DFT results

When trigonal VBr2 (vanadium dibromide) (P-3m1) is calculated with r²SCAN+U+rVV10, the computed least direct gap is 3.01 eV.
We ran r²SCAN+rVV10 on monoclinic Ba2SrTi3O9 (Pm) and found that its mean electron effective mass is 0.73 electron masses.
When cubic K2PtH6 (potassium hexahydridoplatinate(IV)) (Fm-3m) is calculated with DFT (r2SCAN), the hole mass in the heaviest direction is 4.23 mₑ, the density-of-states mass of the holes is 23.29 mₑ, the holes' distance to the next band at their edge is 0.33 eV, the holes' least distance to the next band, among the states near their edge is 0.00 eV and the complexity factor of the holes is 12.9.
We ran r²SCAN+rVV10 on orthorhombic Gd8C8Br3 (Pmm2) and found that its density is 7.05 g/cm³, its energy above competing phases is 40 meV/atom, its cohesive energy is 6.09 eV/atom and its states at Fermi level is 0.32 per eV per atom.
When triclinic Li2Zn2W3O12 (P1) is calculated with DFT (r2SCAN), the net magnetic moment is 0.00 μB per atom.
When rhombohedral ordered Zr0.5Ti0.5N (R-3m) (-2.4% biaxial strain in the (0001) plane) is calculated with SevenNet-0 (machine-learned potential), the energy relative to the unstrained cell is 12.76 meV/atom and the mean in-plane stress, positive in tension is -8.014 GPa.
When tetragonal CuBe2AlS4 (I-4) is calculated with DFT-PBE, the density is 2.98 g/cm³, the energy above competing phases is 18 meV/atom and the cohesive energy is 4.26 eV/atom.
When TmPd6Sb (P4/mmm) is calculated with DFT (r2SCAN), the density is 11.73 g/cm³ and the states at Fermi level is 0.233 per eV per atom.
We ran DFT (r2SCAN) on cubic NaCu3O4 (Pm-3n) and found that its density is 5.84 g/cm³, its cohesive energy is 3.94 eV/atom and its states at Fermi level is 0.29 per eV per atom.
We ran DFT (r2SCAN) on rhombohedral GdFeH6 (R-3m) and found that its volume is 7.7 Å³ per atom.
When zinc-doped GaSb with a dopant concentration of 10^20.03 cm⁻³, annealed at 400 °C after growth at 675 °C, an anion share of 0.85 and a hydrogen partial pressure of 10^−3 bar is calculated with r²SCAN (remark: in holes, at the solubility limit), the log10 of the doping limit per cm³ is 20.79.
When monoclinic BaTiS3 (barium titanium trisulfide) (Cc) is calculated with r²SCAN+rVV10, the net magnetic moment is 0.00 μB per atom.
When orthorhombic NaAlVO4 (Cmc21) is calculated with DFT (r2SCAN), the net magnetic moment is 0.00 μB per atom.
When monoclinic SrSi (strontium monosilicide) (P21/c) is calculated with DFT (r2SCAN), the computed band gap is 0.48 eV.
When trigonal ordered In0.5Al0.5N (P3m1) is calculated with hybrid DFT (HSE06), the computed band gap is 1.24 eV. Experimentally, In0.5Al0.5N (alloy, wurtzite, P63mc) has an optical gap of 2.56 eV (film, sputtered on sapphire, degenerate n-type 10^20-10^21 cm-3, Burstein-Moss shifted).
When trigonal TlPb2S2F (P3m1) is calculated with rev-vdW-DF2, the net magnetic moment is 0.00 μB per atom.
When tetragonal ordered Mg0.5Cd0.5S (P-4m2) (+2% biaxial strain in the (001) plane) is calculated with PET-OMAD-S (machine-learned potential), the volume is 23.8 Å³ per atom.
When alpha-diplatinum silicide is calculated with DFT-PBEsol, the resistivity times mean free path, ρλ (in the basal plane) is 17.04 10⁻¹⁶ Ω m² and the resistivity times mean free path, ρλ (along c) is 6.156 10⁻¹⁶ Ω m².
We ran DFT (r2SCAN) on orthorhombic UO3 (uranic oxide) (Pnma) (no spin) and found that its bulk modulus is 69 GPa.
When a freestanding sheet of rhombohedral CdInAlS4 (R3m) (2 layers) is calculated with PET-MAD-S 1.6+D3(BJ) (machine-learned potential), the cleavage energy is 0.28 J/m².
We ran DFT-PBE on tetragonal ordered Mg0.5Zn0.5O (P4/mmm) and found that its elastic Debye temperature is 639.6 K.
When orthorhombic NiB (nickel monoboride) (Cmcm) (-2.4% biaxial strain in the (100) plane) is calculated with DFT (LDA), the density of states within about 0.2 eV of the Fermi level is 0.288 states/eV per atom, the mean Fermi velocity is 4.343 10⁵ m/s, the energy relative to the unstrained cell is 12.76 meV/atom and the mean in-plane stress, positive in tension is -11.57 GPa.
We ran DFT (r2SCAN) on tetragonal YPt2B2C (yttrium platinum borocarbide) (I4/mmm) and found that its highest vibration at Γ, without the longitudinal shift is 1362 cm⁻¹, its lowest optical vibration is 59 cm⁻¹ and its frequency of Y in step with its own copies is 112 cm⁻¹.
When rhombohedral MgMnS2 (R-3m) is calculated with DFT (r2SCAN), the computed least direct gap is 2.23 eV.
When tetragonal LiMnN (P4/nmm) is calculated with hybrid DFT (HSE06), the computed least direct gap is 1.95 eV.
We ran r²SCAN+rVV10 on triclinic Re(PO4)F (P-1) and found that its spin polarisation of a current along its best direction is 0.0 %, its largest altermagnetic splitting is 0.00 eV, its mean altermagnetic splitting is 0.000 eV and its lead of the best altermagnetic order over the best other is -18.5 meV per magnetic atom.
We ran DFT (r2SCAN) on tetragonal MnCoGa2 (I4/mmm) and found that its density is 8.04 g/cm³, its cohesive energy is 3.57 eV/atom and its states at Fermi level is 0.34 per eV per atom.
We ran hybrid DFT (HSE06) on orthorhombic Na4TlBr5 (Immm) and found that its computed least direct gap is 3.81 eV.
We ran PET-MAD-S 1.6 (machine-learned potential) on tetragonal BaCu2S2 (I4/mmm) (+3% biaxial strain in the (001) plane) and found that its energy relative to the unstrained cell is 11.80 meV/atom and its mean in-plane stress, positive in tension is 3.079 GPa.
When monoclinic K2Bi2Ta2WO12 (Pc) is calculated with r²SCAN with spin-orbit coupling, the share of Rashba's pattern in the conduction edge's spins in r2SCAN is 50 %, the share of the conduction edge's spins on one axis in r2SCAN is 100 %, the overall share of the conduction edge's spins on one axis in r2SCAN is 100 % and the valley splitting of the valence edge in r2SCAN is 0.000 meV.
When trigonal ZrSi2N3 (P-3m1) is calculated with PET-OMat-S (machine-learned potential), the bulk modulus is 222 GPa.
When molybdomenite (lead(II) selenite) is calculated with DFT (r2SCAN), the volume is 16.0 Å³ per atom. In experiments on PbSeO3 (P21/m), the volume is 15.93 Å³/atom (diffraction).